| compound | symmetry | case | method | remark | result | measured |
|---|---|---|---|---|---|---|
| TiSiC2 | R3m | +1% biaxial strain in the (0001) plane | PBE0 | - | theoretical electronic band gap 2.8 eV | - |
| CsSc(SO4)2 | No. 147 | - | r2SCAN+rVV10 | - | E_f -2.3 eV per atom | CsSc(SO4)2 (trigonal, anhydrous alum type, P321): formation enthalpy = -619.4 kcal/mol (298 K, solution calorimetry) |
| TiTaN3 | No. 62 | - | r2SCAN | - | E_f -1.3 eV per atom | - |
| Na3(CO3)F | No. 155 | - | r2SCAN | - | E_f -2.1 eV per atom | - |
| GeSiC2 | R3m | +2% biaxial strain in the (0001) plane | PBEsol | without LO-TO splitting | top zone-centre optical mode 912 1/cm | - |
| hexagonal InGaO3 | - | -4.5% (11-20) biaxial strain | LDA | - | effective mass of electrons 0.22 m_e | - |
| LiH | Fm-3m | at 10 GPa | GW (G0W0@LDA) | - | theoretical smallest direct gap 4.396 eV | - |
| GeSSe | No. 156 | free-standing 2D crystal, 4L | PBE+D3(BJ) | - | cleavage energy 0.4 J m⁻² | - |
| rutile GeO2 | P42/mnm | +4.5% biaxial strain in the (100) plane, other dimensions held | PBE0@PBE | - | theoretical smallest direct gap 2.555 eV | unstrained GeO2 (rutile, P42/mnm): band gap = 4.68 eV |
| rhombohedral yttrium oxychloride | - | - | an estimate of Ce³⁺'s light (PBEsol ΔSCF and a learned potential's force constants) | - | estimated ΔE_Stokes(Ce³⁺) 0.26 eV; predicted full width at half maximum of each of the two Ce³⁺ emission sub-bands at 300 K 203 meV | - |
| beryllium carbonate | No. 28 | - | PBE0 | - | average volume per atom 10 Å³/atom | - |
| Rb2PaTaSe6 | No. 160 | without spin polarization | r2SCAN+rVV10 | - | density ρ 5.94 g/cc; energy of cohesion 4.56 eV per atom | - |
| PtRuF8 | No. 2 | - | r2SCAN | - | maximum local magnetic moment 1.03 μ_B; saturation magnetic polarisation Js 0.00 T; energy gain of the FM state over the most stable alternative spin configuration -2 meV per magnetic atom | - |
| Cs2TlScF6 | No. 225 | - | HSE06 | - | theoretical smallest direct band-gap energy Eg,dir 6.53 eV | - |
| Sr5Mg6Hg4P10 | No. 12 | - | r2SCAN, averaged at 300 K | - | direction-averaged hole mass 0.46 m_e | - |
| orthorhombic GeS | Pnma | - | r2SCAN+rVV10 | - | E_f -0.3 eV per atom | formation enthalpy = -69 kJ/mol (298 K) |
| PbLa2SbTe2 | No. 115 | - | r2SCAN | - | density ρ 7.41 g/cc; energy of cohesion 4.33 eV per atom; density of states at the Fermi level 0.507 per eV per atom | - |
| Cs2CoO2 | No. 15 | - | r2SCAN | - | average volume per atom 24 Å³/atom | - |
| CsNaLa2O4 | No. 10 | - | r2SCAN+rVV10 | - | density ρ 5.36 g/cc; energy of cohesion 5.52 eV per atom | - |
| Ra3Mg2Hg | P4/mmm | - | PBEsol | - | Allen–Dynes logarithmic average frequency 6.8 meV; twice the first moment of the Eliashberg function α²F(ω) 34 meV² | - |
| Li2SiN2 | No. 164 | - | HSE06 | - | theoretical electronic band gap 4.2 eV | - |
| α-Ta2C | P-3m1 | at 9 GPa | PET-OMAD-S (machine-learned potential) | without LO-TO splitting | top zone-centre optical mode 683 1/cm | - |
| TaSi2C3 | No. 156 | - | PBEsol | - | second-order elastic constant C33 435.6 GPa; second-order elastic constant C44 54.54 GPa; ħω_p (directional average) 2.764 eV; Drude ħω_p (ab-plane component) 2.647 eV; unscreened plasma frequency along c 2.984 eV; directionally averaged resistivity–mean free path product 19.04 10⁻¹⁶ Ω m² | - |
| palmierite (potassium lead sulfate) | - | - | PBE | - | E_f -1.7 eV per atom | - |
| Ge4Te2IBr3 | R3m | - | r2SCAN+rVV10 | - | E_f -0.3 eV per atom | - |
| TaNbC2 | P-3m1 | - | r2SCAN | - | minimum optical phonon frequency ω_min at the Γ point (imaginary modes negative) 93.22 1/cm; basal-plane ρe-ph at 300 K 40.47 μΩ cm; phonon contribution to the c-axis resistivity at 300 K 20.92 μΩ cm; electron-phonon coupling constant λ 0.633; electron mean free path (EMFP) at 300 K 4.007 nm | - |
| Co2Mn3O8 | No. 186 | - | r2SCAN+U | - | magnetization M 0.2 Bohr magnetons per atom | - |
| PdAsH | No. 74 | - | PET-OMAD, harmonic (on a structure that the potential relaxed and DFT didn't) | - | lowest Γ-point optical phonon frequency from a machine-learned potential (negative if imaginary) 75 1/cm; highest zone-centre mode wavenumber from an ML force field neglecting LO/TO splitting 945 1/cm; lowest phonon frequency at cell-doubling wavevectors from a machine-learning potential (negative if imaginary) 48 1/cm; wavenumber of the largest imaginary mode from a machine-learned force field (written as negative, 0 if absent) 0 1/cm; MLIP maximum phonon frequency 1019 1/cm; mean phonon frequency ⟨ω⟩ (MLIP) 323 1/cm | - |
| CoO | P63/mmc | - | r2SCAN+U | - | density ρ 6.40 g/cc | CoO (rock salt, Fm-3m): density = 6.44 g/cm³ (303 K, X-ray density) |
| Sr(OH)2 | P-3m1 | - | r2SCAN+rVV10 | - | density ρ 3.25 g/cc; E_compound − E_competing phases 23 meV/atom; energy of cohesion 4.45 eV per atom | - |
| Rb2TiTeO6 | No. 146 | - | r2SCANh | - | theoretical smallest direct band-gap energy Eg,dir 3.70 eV; density ρ 4.65 g/cc; E_compound − E_competing phases 11 meV/atom | - |
| potassium dicyanamide | No. 1 | - | r2SCAN | - | density ρ 2.17 g/cc; E_compound − E_competing phases 13 meV/atom; energy of cohesion 5.32 eV per atom | - |